First-principles data

When triclinic Gd5As2O10F in P1 is calculated with r²SCAN, the electron mass (at 13° from [1−1−1]) is 3.0 m_e, the electron mass (at 32° from [111]) is 5.3 m_e and the electron mass (along [01−1]) is 9.0 m_e.
We ran CHGNet 0.3.0 (machine-learned potential) on rhombohedral InGaAs2 in R-3m (ε_biax = +0.75% in the (11-20) plane) and found that its volume is 22.3 Å³/atom.
We ran r²SCAN on rhombohedral Pd3AuSn6 in R-3m and found that its mean Bader basin volume (Pd) is 20.4 Å³, its mean Bader basin volume (Au) is 24.7 Å³ and its mean Bader basin volume (Sn) is 22.7 Å³.
We ran r²SCAN on Y2MoSiO8 in I-4 (remark: signs depend on the cell's orientation) and found that its second-harmonic coefficient (d14) is 3.71 pm/V and its second-harmonic coefficient (d31) is -3.06 pm/V.
When orthorhombic ZnGaO(BO3) in Pnma (carriers: electrons) is calculated with HSE06 with spin-orbit coupling where it matters, the electron effective mass is 0.38 m_e.
When δ-manganese orthogermanate is calculated with r²SCAN+U, the field gradient Vzz (Mn) is -3.86 ×10²¹ V/m², the field gradient's asymmetry (Mn) is 0.22, the quadrupole coupling size (Mn) is 30.8 MHz, the highest NQR line (Mn) is 9.16 MHz, the field gradient Vzz (Ge) is -6.70 ×10²¹ V/m² and the field gradient's asymmetry (Ge) is 0.65.
When orthorhombic K2OsO2Br2Cl2 in Fmmm is calculated with HSE, the formation energy is -1.25 eV/atom.
We ran PET-MAD-S 1.6 (machine-learned potential) on InBAsSb in P4/mmm and found that its bulk modulus is 75 GPa.
We ran SOGGA11 on tetragonal CdTl2SiSe4 in I-42m (remark: doubtful: it relaxed to a cell whose proportions differ from the given one's by over 8%) and found that its electron effective mass is 0.50 m_e.
We ran r²SCAN with HSE06 band edges on a vanadium substitutional on Ga in tetragonal BaSr2GaO4F in I4/mcm (in the growth regime where the defect forms most readily) (remark: further charges may be stable) and found that its formation energy with Fermi level in mid gap is -0.22 eV.
We ran r²SCAN+rVV10 on rhombohedral Bi6GeTe10 in R-3m and found that its highest longitudinal phonon frequency at gamma is 152 cm-1, its mean phonon frequency is 83 cm-1, its Debye temperature of the mean phonon frequency is 160 K and its isochoric specific heat at 298 K is 0.160 J/(g K).
When rhombohedral Na2Ta4O11 in R-3c is calculated with r²SCANh, the computed band gap is 4.86 eV. In the lab, it shows a band gap of 4.1 eV (powder, UV-vis diffuse reflectance).
We ran r²SCAN on orthorhombic Gd2Ni3 in Cmce and found that its shear modulus is 26 GPa and its Young's modulus is 72 GPa.
We ran r²SCAN+rVV10 on InOBr in Pmmn (at 300 K) and found that its lattice thermal conductivity is 5.0 W/(m K), its isotopically pure lattice thermal conductivity is 5.0 W/(m K), its lattice thermal conductivity in 100 nm grains is 3.5 W/(m K), its lattice thermal diffusivity is 2.9 mm²/s, its isochoric heat capacity is 1.70 MJ/(m³ K) and its heat capacity weighted anharmonic linewidth percent of frequency is 2.7.
When orthorhombic rubidium cadmium chloride (RbCdCl3) in Pnma is calculated with a hybrid's calculation of manganese's light (HSE06 ΔSCF on r²SCAN+U's structure, scaled to measurement), the energy of Mn²⁺'s emission is 1.962 eV.
When an O vacancy in tetragonal erbium pyrogermanate (site 8b, x/a = 0.03, y/b = 0.08, z/c = 0.87) is calculated with r²SCAN with HSE06 band edges (remark: further charges may be stable; 4f levels left out), the transition level above valence band (+2/0) is 2.76 eV and the transition level below conduction band (+2/0) is 3.01 eV.
We ran r²SCAN on TaNbO5 in Cc (at 600 K) and found that its lattice thermal conductivity is 1.9 W/(m K), its isotopically pure lattice thermal conductivity is 1.9 W/(m K), its lattice thermal conductivity in 100 nm grains is 1.8 W/(m K), its lattice thermal diffusivity is 0.65 mm²/s, its isochoric heat capacity is 2.91 MJ/(m³ K) and its heat capacity weighted anharmonic linewidth percent of frequency is 7.9.
When rhombohedral Hg5S2SeTe2 in R3m is calculated with r²SCAN+D3(BJ)-ATM, the volume is 30.0 Å³/atom.
We ran r²SCAN with spin–orbit coupling on tetragonal In2GeTe4 in I-42m (remark: The undoped crystal's own electrons and holes change the coefficient by 10 μV/K or more up to 10¹⁹ per cm³ at 300 K, up to 10²⁰ at 600 K and up to 10²⁰ at 900 K, and the second set's often at heavier doping and lower temperature too. Those values, of which some even have their sign reversed, hang on the gap, and on giving electrons and holes the same relaxation time. r2SCAN usually makes a gap too narrow. HSE06 gives these bands a gap of 0.29 eV) and found that its undoped conductivity over relaxation time (300 K) is 1.0 ×10¹⁸ per Ω m s, its undoped conductivity over relaxation time (600 K) is 4.5 ×10¹⁸ per Ω m s and its undoped conductivity over relaxation time (900 K) is 9.4 ×10¹⁸ per Ω m s.
When triclinic C20H20I2N8 in P-1 is calculated with r²SCAN+rVV10, the volume is 10.8 Å³/atom.
We ran r²SCAN on tetragonal Cs8Au5At in I-4 and found that its states at Fermi level with spin-orbit coupling is 0.86 per eV per atom.
When La2Ir3Sn in R-3m is calculated with r²SCAN, the mean Bader charge (La) is 1.44 e, the mean Bader charge (Ir) is -1.08 e and the mean Bader charge (Sn) is 0.36 e.
When cubic Ba2CoOsO6 in Fm-3m is calculated with PBEsol+SOC (remark: not the ground state), the magnetic moment is 0.37 μB/atom.
We ran HSE on the complex formed by a Hf substitutional on Al and a Hf substitutional on Al in theta-alumina (remark: the host may rearrange around Hf_Al–Hf_Al(-2)) and found that its binding energy (positive if they attract) (Hf_Al(-1) + Hf_Al(-1) → Hf_Al–Hf_Al(-2)) is 0.74 eV.